DFT results

| crystal | symmetry | system | experiment | method | remark | result |
|---|---|---|---|---|---|---|
| NbMo3CN3 | P3m1 | - | - | rev-vdW-DF2 | doubtful: it includes the strain energy of another functional's geometry | enthalpy of formation -0.67 eV atom⁻¹ |
| RbNaAg2Cl4 | I222 | - | - | r²SCAN + spin-orbit coupling | - | Eg (r2SCAN+SOC) 2.00 eV |
| NaMgScBr6 | P-31c | - | - | r²SCAN+rVV10 | - | closest Sc–Br contact distance 2.65 Å; closest Mg–Br contact distance 2.66 Å; closest Na–Br contact distance 2.94 Å |
| CaMg5GaSn | C2/c | - | - | r²SCAN+D3(BJ)-ATM | - | enthalpy of formation -0.23 eV atom⁻¹ |
| LaAu4In2 | I4/mmm | - | - | r²SCAN | - | bulk modulus K 103 GPa |
| LiNiMnO4 | Imma | - | - | r²SCAN+U | - | atomic volume 9.6 A^3/atom |
| Ba2Ca6Rh | Fm-3m | - | - | r²SCAN | - | 5p-projected electron count per Ba site in the occupied bands 6.0; occupied Ba 5p band centre relative to EF -14.49 eV; 4d-projected electron count per Rh site in the occupied bands 9.2; occupied Rh 4d band centre relative to EF -2.06 eV |
| Os4FeGa5 | P4/mmm | (110) biaxial strain, ε = +0.8% | - | PBEsol+DMFT | - | computed VBM–CBM gap 0.00 eV |
| BaMgIrAl2 | P4/mmm | - | - | r²SCAN | - | enthalpy of formation -0.54 eV atom⁻¹ |
| Mg2RuH4 | Cmcm | - | volume 10.00 Å³/atom (diffraction) | r²SCAN | - | atomic volume 10.0 A^3/atom |
| NiAuSn8Sb10 | Cmmm | - | - | r²SCAN | doubtful: the cell and its end members may not have kept one structure | ΔE_mix vs. I4/mmm AuSn4Sb5 and I4/mmm NiSn4Sb5 2.343 meV per atom |
| Zn2SnGeN4 | I-4 | (101) face, terminated by a half layer of Zn over N and Zn, from the bulk band edges | - | HSE06 | - | surface electron affinity (EA) 4.43 eV |
| Rh2SiBi | Pmc2_1 | - | - | r²SCAN | - | Rh-4d N(EF) per eV per Rh atom 0.20; Si-3p N(EF) per eV per Si atom 0.16; Bi-6s N(EF) per eV per Bi atom 0.023; Bi-6p N(EF) per eV per Bi atom 0.15 |
| CrVO3 | R3c | at a temperature of 600 K | - | r²SCAN+U | - | phonon frequency below which 50% of the heat is carried for a grain size of 100 nm 149 cm-1; phonon frequency below which 90% of the heat is carried for a grain size of 100 nm 301 cm-1 |
| CuAuSn | I4/mmm | - | - | r²SCAN | - | atomic volume 18.1 A^3/atom |
| Hf4MnCuP2 | Pm | - | - | r²SCAN | - | Hf-5d N(EF) per eV per Hf atom 0.52; Mn-3d N(EF) per eV per Mn atom 0.48; Cu-3d N(EF) per eV per Cu atom 0.096; P-3p N(EF) per eV per P atom 0.065 |
| Ti6ZnAl3 | P2_1/m | - | - | r²SCAN | - | atomic volume 16.3 A^3/atom |
| Zr3SiB5 | P-62m | partner: Mg(0001) | - | r²SCAN | - | work of adhesion Wad on Mg(0001) (r2SCAN) 2.52 J/m² |
| strontium dioxide | Pnma | - | - | GGA-PBEsol | - | computed smallest valence-to-conduction band gap at the same k-point 2.920 eV |
| Sc2RuAu | P4/mmm | (101) surface, ending in half a plane of Ru over Sc | - | r²SCAN | - | out-of-plane displacement of outer ruthenium atoms (positive away from the slab centre) -0.40 Å |
| ordered SnTe0.25S1.75 | P3m1 | (0001) biaxial strain, ε = +3% | - | HISS | - | computed smallest valence-to-conduction band gap at the same k-point 1.920 eV |
| ordered Sr0.5Ca0.5F2 | R-3m | native calcium interstitial | - | r²SCAN with HSE06 band edges | further charges may be stable | emission linewidth at room temperature for hole capture by the +1 charge state 0.58 eV |
| NaBaTiTaO6 | R3m | - | - | r²SCAN+rVV10 | - | enthalpy of formation -3.18 eV atom⁻¹ |
| Cs2CuCrSe4 | Fddd | - | - | r²SCAN+rVV10 | - | average QTAIM atomic volume of Cs 37.8 Å³; average QTAIM atomic volume of Cu 14.4 Å³; average QTAIM atomic volume of Cr 11.2 Å³; average QTAIM atomic volume of Se 37.1 Å³ |